Calculations on Rb6OTe2 in P-3m1, trigonal with r2SCAN+rVV10 yield a highest lattice vibrational frequency of 306 cm⁻¹, a highest zone-center longitudinal optical phonon frequency of 306 cm⁻¹, a phonon band centre of 91 cm⁻¹, a Debye characteristic temperature from the first moment of the phonon spectrum of 174 K, a largest gap in the phonon spectrum of 83 cm⁻¹ and a zero-point energy of 16.9 meV/atom. Calculations on akimotoite (MgSiO3) in R-3 with DFT-r2SCAN yield a crystallographic density Dx of 3.80 g cm⁻³, a signed distance to the hull of all other phases (positive above) of 109 meV/atom and an E_coh per atom of 5.94 eV per atom. When MgSiO3 (R-3) is measured, the density is 3.8 g/cm³ (akimotoite). Calculations on n-type conduction in Ag2CuAsS4 in I-4, tetragonal with r2SCAN with spin–orbit coupling (remark: The undoped crystal's own electrons and holes change the coefficient by 10 μV/K or more up to 10¹⁸ per cm³ at 600 K and up to 10¹⁹ at 900 K, and the second set's often at heavier doping and lower temperature too. Those values hang on the gap, and on giving electrons and holes the same relaxation time. r2SCAN usually makes a gap too narrow. HSE06 gives these bands a gap of 1.34 eV) yield a highest power factor normalised by the relaxation time at 300 K with a Seebeck coefficient of magnitude no less than 100 microvolts per K of 1.4 ×10¹⁰ W/(m K² s) and a highest power factor normalised by the relaxation time at 600 K with a Seebeck coefficient of magnitude no less than 100 microvolts per K of 15 ×10¹⁰ W/(m K² s). With DFT-r2SCAN, we obtain for NiRu5Al6 in Immm a K0 of 212 GPa. With DFT-r2SCAN, we obtain for delta-yttrium pyrosilicate in Pnma, orthorhombic (temp. 300 K) a κph of 5.8 W/mK, a lattice thermal conductivity without isotope scattering of 5.9 W/mK, a lattice thermal conductivity at a crystallite size of 100 nm of 3.8 W/mK, a thermal diffusivity α (lattice only) of 2.6 mm²/s, a volumetric heat capacity at constant volume of 2.23 MJ/(m³ K) and a heat-capacity-weighted anharmonic linewidth-to-frequency ratio in percent of 1.5. In the lab, Y2Si2O7 (C2/m) shows a thermal conductivity of 5.4 W/(m K) (295 K). Calculations on n-type conduction in MgCdTe2 in I-42d, tetragonal with r2SCAN with spin–orbit coupling yield a S at carrier concentration 1e+18 cm⁻³ and T = 600 K of -353 μV K⁻¹, a S at carrier concentration 1e+19 cm⁻³ and T = 600 K of -170 μV K⁻¹ and a S at carrier concentration 1e+20 cm⁻³ and T = 600 K of -54 μV K⁻¹. Calculations on ZrFe3Co3Ga6 in P-1, triclinic with DFT-r2SCAN yield a ρ × λ (worst axis) of 30.6 ×10⁻¹⁶ Ω m². With r2SCAN with HSE06 band edges, we obtain for Ru on Ti's site in rhombohedral BaTiO3 in R3m (remark: further charges may be stable) an emission FWHM at 300 K for hole capture in charge state 0 of 0.61 eV. With r2SCAN+rVV10, we obtain for C24H30O18P6Tb2 in P-1 a C11 of 28.5 GPa, a C12 of 12.9 GPa, a C13 of 9.1 GPa, a C22 of 29.6 GPa, a C23 of 13.9 GPa and a C33 of 47.9 GPa. Calculations on PbBrI in P21/m, monoclinic (+2% biaxial strain in (100), no Poisson relaxation) with TASK yield a calculated VBM–CBM gap of 3.92 eV. Calculations on Ag2MgScF7 in Imm2, orthorhombic with DFT-r2SCAN yield a main component Vzz of the EFG tensor at Mg of -1.06 ×10²¹ V/m², an asymmetry parameter η of the Mg EFG tensor of 0.11, a Mg quadrupolar coupling constant CQ (absolute value) of 5.10 MHz, a highest ν_NQR(Mg) of 1.53 MHz, a main component Vzz of the EFG tensor at Sc of 2.21 ×10²¹ V/m² and an asymmetry parameter η of the Sc EFG tensor of 0.59. With DFT-r2SCAN, we obtain for AgAl3 in P2/c, monoclinic a real part of the dielectric function at 633 nm of -28 and an Im(ε) at 633 nm of 27. With DFT-HSE06, we obtain for the (C_P–C_P) defect complex in indium phosphide (InP) (remark: shallow levels aren't counted) a most positive stable charge state of 2 e and a lower limit of the stable charge-state range of -2 e. With DFT-r2SCAN, we obtain for Sc3Zr3FeBi2 in P-62m a mean-field ordering temperature of 624 K and a paramagnetic Curie–Weiss temperature of 624 K. With r2SCAN+rVV10, we obtain for Ba4PdP2 in I-42d, tetragonal a cV(298 K) of 0.237 J g⁻¹ K⁻¹. With r2SCAN+rVV10, we obtain for Mg2NF(001) (I41/amd) with a TaIr3(100) (Pm-3m) overlayer a shortest distance across the interface of 2.10 angstrom and a dipole potential step across the interface of 2.99 eV. With DFT-r2SCAN, we obtain for Ni6ZnAl in Fm-3m, cubic a net magnetization of 0.29 μ_B/atom. Calculations on holes in naldrettite (Pd2Sb) with r2SCAN with spin–orbit coupling (remark: The undoped crystal's own electrons and holes change the coefficient by 10 μV/K or more up to 10²¹ per cm³ at 300 K, up to 10²¹ at 600 K and up to 10²¹ at 900 K, and the second set's often at heavier doping and lower temperature too. Those values, of which some even have their sign reversed, hang on the overlap, and on giving electrons and holes the same relaxation time. HSE06 gives these bands no gap) yield a S at carrier concentration 1e+18 cm⁻³ and T = 300 K of -2 μV K⁻¹, a S at carrier concentration 1e+19 cm⁻³ and T = 300 K of -2 μV K⁻¹, a S at carrier concentration 1e+20 cm⁻³ and T = 300 K of -2 μV K⁻¹ and a S at carrier concentration 1e+21 cm⁻³ and T = 300 K of 0 μV K⁻¹. With DFT-r2SCAN, we obtain for Ba2Pt8As in Amm2, orthorhombic a plasma energy ħω_p of 3.16 eV, a Fermi velocity vF (rms) of 4.08 ×10⁵ m/s, a resistivity–mean free path product (ρλ) of 21.2 ×10⁻¹⁶ Ω m², a lowest free-carrier plasma energy of 2.40 eV, a max. plasma freq. of 4.02 eV and a resistivity–mean free path product along the best axis of 13.7 ×10⁻¹⁶ Ω m². Calculations on the (Ge_Zr–La_Zr) defect complex in monoclinic zirconium dioxide with PBE0 (remark: the host may rearrange around La_Zr(+1)) yield a pair binding energy for Ge_Zr^{+} + La_Zr^{+} → (Ge_Zr-La_Zr)^{2+} (> 0 is attractive) of 0.61 eV. With DFT-r2SCAN, we obtain for Fe2Ni7 in P-62m, hexagonal a main component Vzz of the EFG tensor at Fe of -0.33 ×10²¹ V/m² and an asymmetry parameter η of the Fe EFG tensor of 0.00. Calculations on Y4CO2N in I4/mmm, tetragonal with DFT-r2SCAN yield a ρ × λ (worst axis) of 24.4 ×10⁻¹⁶ Ω m². Calculations on CsFe(SeO4)2 in P-3m1, trigonal with DFT-HSE06 yield a calculated VBM–CBM gap of 3.63 eV. Calculations on holes in strontium lithium nitridoaluminate (LiSrAl3N4) in P-1, triclinic with r2SCAN with spin–orbit coupling yield a peak relaxation-time-normalized power factor at 300 K of 7.9 ×10¹⁰ W/(m K² s), a peak relaxation-time-normalized power factor at 600 K of 14 ×10¹⁰ W/(m K² s) and a peak relaxation-time-normalized power factor at 900 K of 18 ×10¹⁰ W/(m K² s).